DFT results

r²SCAN+rVV10 gives tetragonal AlIn<sub>2</sub>Sb<sub>3</sub> (space group I-4m2) an energy of formation of -0.21 eV/atom.

SevenNet-0 (machine-learned potential) predicts that In2AlBN4 (space group P-6m2) has an energy of formation of 0.28 eV/atom.

DFT (r2SCAN) predicts that tetragonal MnTi<sub>4</sub> (space group I4/m) has an energy of formation of -0.04 eV/atom.

DFT (r2SCAN) predicts that cubic rubidium hexafluorotantalate (space group Fm-3m) has an energy of formation of -3.50 eV/atom.

DFT (r2SCAN) gives orthorhombic MoW<sub>14</sub>Zr (space group Cmmm) an energy of formation of 0.02 eV/atom.

r²SCAN+rVV10 predicts that C12H9N3O2S (space group P-1) has an energy of formation of -0.06 eV/atom.

DFT (r2SCAN) predicts that triclinic In<sub>2</sub>RhCoO<sub>8</sub> (space group P-1) has an energy of formation of -1.11 eV/atom.

DFT (r2SCAN) predicts that monoclinic Er<sub>2</sub>DySmN<sub>4</sub> (space group P2/m) has an energy of formation of -1.96 eV/atom.

r²SCAN+rVV10+SOC gives monoclinic AgAu<sub>2</sub>Cu<sub>2</sub> (space group C2/c) an energy of formation of -0.01 eV/atom.

DFT (r2SCAN) gives orthorhombic NbCuK<sub>2</sub>S<sub>4</sub> (space group Fddd) an energy of formation of -1.25 eV/atom.

DFT (r2SCAN) predicts that rhombohedral CoFe<sub>6</sub>Si (space group R3m) has an energy of formation of -0.17 eV/atom.

PET-OMat-S (machine-learned potential) predicts that tetragonal PbCd<sub>3</sub>S<sub>3</sub>Se (space group P4/mmm) has an energy of formation of -0.45 eV/atom.

DFT (r2SCAN) gives tetragonal Al<sub>4</sub>Ga<sub>3</sub>Sr<sub>2</sub>Ge (space group P-4m2) an energy of formation of -0.39 eV/atom.

DFT (r2SCAN) predicts that hexagonal WNbC<sub>2</sub> (space group P-6m2) has an energy of formation of -0.18 eV/atom.

DFT (r2SCAN) predicts that trigonal PtPd<sub>9</sub>La<sub>3</sub>B<sub>2</sub> (space group P-3m1) has an energy of formation of -0.68 eV/atom.

r²SCAN+rVV10 predicts that triclinic NbCrYO<sub>7</sub> (space group P-1) has an energy of formation of -2.78 eV/atom.

DFT (r2SCAN) gives LaAu3Ge2 (space group C2/m) an energy of formation of -0.53 eV/atom.

DFT (r2SCAN) gives NiB4 (space group R-3m) an energy of formation of -0.03 eV/atom.

DFT (r2SCAN) gives orthorhombic InSr<sub>2</sub>N<sub>2</sub> (space group Cmce) an energy of formation of -0.57 eV/atom.

MACE-MPA-0 (machine-learned potential) gives rhombohedral Sn<sub>5</sub>Te<sub>6</sub> (space group R-3m) (remark: doubtful: it includes the strain energy of another functional's geometry) an energy of formation of -0.29 eV/atom.

N12 gives rhombohedral CuBaAs<sub>2</sub> (space group R-3m) an energy of formation of -0.35 eV/atom.

DFT (r2SCAN) gives Ni8Ga2B (space group Immm) an energy of formation of -0.19 eV/atom.

hybrid DFT (HSE06) predicts that C15 Rh<sub>2</sub>Y has an energy of formation of -0.85 eV/atom. In the lab, it shows a formation enthalpy of -196 kJ/mol (by direct-synthesis calorimetry).

DFT (PBEsol) predicts that Nb2RuIrO8 (space group Imm2) has an energy of formation of -1.94 eV/atom.